First-principles data

According to HSE06+D3, CaNb2O6 (Pbcn) has a static εr of 17.7. Measurements on CaNb2O6 (Pbcn) find a static permittivity of 18.1 (powder, microwave dielectric measurement).